DFT results

GdNi2P2 [I4/mmm, tetragonal] by r2SCAN (remark: metallic, and in good metals electrons carry most of the heat) → PBEsol Wiedemann-Franz electronic thermal conductivity κel at 300 K 39 W/m-K, ratio of bulk modulus to shear modulus 1.66, longitudinal wave speed cL 5.88 km s⁻¹, shear wave velocity 3.40 km s⁻¹, average acoustic velocity 3.77 km s⁻¹, Debye temperature TD 465 K, κph,min 1.2 W/m-K
beta-Nb2N by r2SCAN (remark: metallic, and in good metals electrons carry most of the heat) → electronic thermal conductivity κe at 300 K estimated using the Wiedemann-Franz law 22 W/m-K, ratio of bulk modulus to shear modulus 2.00, longitudinal wave speed cL 7.41 km s⁻¹, shear wave velocity 4.06 km s⁻¹, average acoustic velocity 4.52 km s⁻¹, Debye temperature TD 566 K, κph,min 1.5 W/m-K
pyrite-type PdSb2 by r2SCAN (remark: metallic, and in good metals electrons carry most of the heat) → electronic thermal conductivity κe at 300 K estimated using the Wiedemann-Franz law 21 W/m-K, ratio of bulk modulus to shear modulus 2.58, longitudinal wave speed cL 4.17 km s⁻¹, shear wave velocity 2.11 km s⁻¹, average acoustic velocity 2.36 km s⁻¹, Debye temperature TD 247 K, κph,min 0.57 W/m-K
ScPdGe [P-62m, hexagonal] by r2SCAN (remark: metallic, and in good metals electrons carry most of the heat) → electronic thermal conductivity κe at 300 K estimated using the Wiedemann-Franz law 15 W/m-K, ratio of bulk modulus to shear modulus 2.20, longitudinal wave speed cL 5.40 km s⁻¹, shear wave velocity 2.87 km s⁻¹, average acoustic velocity 3.21 km s⁻¹, Debye temperature TD 371 K, κph,min 0.93 W/m-K
face-centered cubic Li by r2SCAN (remark: metallic, and in good metals electrons carry most of the heat) → electronic thermal conductivity κe at 300 K estimated using the Wiedemann-Franz law 84 W/m-K, ratio of bulk modulus to shear modulus 2.73, longitudinal wave speed cL 5.93 km s⁻¹, shear wave velocity 2.94 km s⁻¹, average acoustic velocity 3.30 km s⁻¹, Debye temperature TD 356 K, κph,min 0.86 W/m-K; vs measured: Li (Im-3m): longitudinal speed of sound = 6030 m/s, transverse speed of sound = 2.29 km/s (polycrystal, 295 K, ultrasonic pulse-echo); Li (bcc, Im-3m): Debye temperature = 344 K
TaNbPd4 [Pmmm] by r2SCAN (remark: metallic, and in good metals electrons carry most of the heat) → electronic thermal conductivity κe at 300 K estimated using the Wiedemann-Franz law 48 W/m-K, ratio of bulk modulus to shear modulus 2.77, longitudinal wave speed cL 5.08 km s⁻¹, shear wave velocity 2.51 km s⁻¹, average acoustic velocity 2.82 km s⁻¹, Debye temperature TD 336 K, κph,min 0.90 W/m-K
Ir2ZrIn [I4/mmm, tetragonal] by r2SCAN (remark: metallic, and in good metals electrons carry most of the heat) → electronic thermal conductivity κe at 300 K estimated using the Wiedemann-Franz law 83 W/m-K, ratio of bulk modulus to shear modulus 2.19, longitudinal wave speed cL 4.87 km s⁻¹, shear wave velocity 2.60 km s⁻¹, average acoustic velocity 2.90 km s⁻¹, Debye temperature TD 335 K, κph,min 0.84 W/m-K
ZrPd2Pt [P4/mmm, tetragonal] by r2SCAN (remark: metallic, and in good metals electrons carry most of the heat) → electronic thermal conductivity κe at 300 K estimated using the Wiedemann-Franz law 53 W/m-K, ratio of bulk modulus to shear modulus 2.19, longitudinal wave speed cL 5.05 km s⁻¹, shear wave velocity 2.69 km s⁻¹, average acoustic velocity 3.01 km s⁻¹, Debye temperature TD 355 K, κph,min 0.91 W/m-K
RhPt2Zn [P4/mmm, tetragonal] by r2SCAN (remark: metallic, and in good metals electrons carry most of the heat) → electronic thermal conductivity κe at 300 K estimated using the Wiedemann-Franz law 76 W/m-K, ratio of bulk modulus to shear modulus 2.86, longitudinal wave speed cL 4.62 km s⁻¹, shear wave velocity 2.26 km s⁻¹, average acoustic velocity 2.53 km s⁻¹, Debye temperature TD 310 K, κph,min 0.86 W/m-K
body-centered cubic Ba by r2SCAN (remark: metallic, and in good metals electrons carry most of the heat) → electronic thermal conductivity κe at 300 K estimated using the Wiedemann-Franz law 30 W/m-K, ratio of bulk modulus to shear modulus 1.43, longitudinal wave speed cL 2.16 km s⁻¹, shear wave velocity 1.30 km s⁻¹, average acoustic velocity 1.44 km s⁻¹, Debye temperature TD 106 K, κph,min 0.16 W/m-K; vs measured: longitudinal speed of sound = 2.16 km/s, transverse speed of sound = 1160 m/s (W type (bcc)), Debye temperature = 110 K (compiled low-temperature limit)
Ge5Se6 [C2/m] by r2SCAN (remark: metallic, and in good metals electrons carry most of the heat) → PBEsol Wiedemann-Franz electronic thermal conductivity κel at 300 K 7.0 W/m-K, ratio of bulk modulus to shear modulus 1.68, longitudinal wave speed cL 3.52 km s⁻¹, shear wave velocity 2.03 km s⁻¹, average acoustic velocity 2.25 km s⁻¹, Debye temperature TD 237 K, κph,min 0.52 W/m-K
ordered TaW0.5Mo0.5 [P4/mmm, tetragonal] by r2SCAN (remark: metallic, and in good metals electrons carry most of the heat) → electronic thermal conductivity κe at 300 K estimated using the Wiedemann-Franz law 120 W/m-K, ratio of bulk modulus to shear modulus 3.26, longitudinal wave speed cL 4.69 km s⁻¹, shear wave velocity 2.19 km s⁻¹, average acoustic velocity 2.47 km s⁻¹, Debye temperature TD 287 K, κph,min 0.77 W/m-K
Hf [P6/mmm], at 300 K by r2SCAN (remark: metallic, and in good metals electrons carry most of the heat; the lattice part leaves out scattering by electrons, so may be too high) → electronic thermal conductivity κe at 300 K estimated using the Wiedemann-Franz law 20 W/m-K, phononic part of the thermal conductivity 9.9 W/m-K, kL (no isotope scattering) 10 W/m-K, phonon thermal conductivity for a grain size of 100 nm 6.9 W/m-K, phonon thermal diffusivity Dph 5.4 mm²/s, isochoric volumetric heat capacity 1.84 MJ/(m³ K), heat-capacity-weighted mean anharmonic linewidth relative to frequency (%) 1.4; vs measured: Hf (P63/mmc): thermal conductivity = 22.32 W/(m K) (323 K, with 2 at% Zr)
Ta4CN [C2/m, monoclinic] by r2SCAN (remark: metallic, and in good metals electrons carry most of the heat) → electronic thermal conductivity κe at 300 K estimated using the Wiedemann-Franz law 44 W/m-K, ratio of bulk modulus to shear modulus 2.01, longitudinal wave speed cL 5.53 km s⁻¹, shear wave velocity 3.02 km s⁻¹, average acoustic velocity 3.37 km s⁻¹, Debye temperature TD 421 K, κph,min 1.1 W/m-K
HfTa2C3 [Immm, orthorhombic] by r2SCAN (remark: metallic, and in good metals electrons carry most of the heat) → electronic thermal conductivity κe at 300 K estimated using the Wiedemann-Franz law 40 W/m-K, ratio of bulk modulus to shear modulus 1.38, longitudinal wave speed cL 6.62 km s⁻¹, shear wave velocity 4.02 km s⁻¹, average acoustic velocity 4.44 km s⁻¹, Debye temperature TD 586 K, κph,min 1.6 W/m-K
Ti3Mn2Pt [P4/mmm] by r2SCAN (remark: metallic, and in good metals electrons carry most of the heat) → electronic thermal conductivity κe at 300 K estimated using the Wiedemann-Franz law 62 W/m-K, ratio of bulk modulus to shear modulus 2.41, longitudinal wave speed cL 5.90 km s⁻¹, shear wave velocity 3.05 km s⁻¹, average acoustic velocity 3.41 km s⁻¹, Debye temperature TD 423 K, κph,min 1.2 W/m-K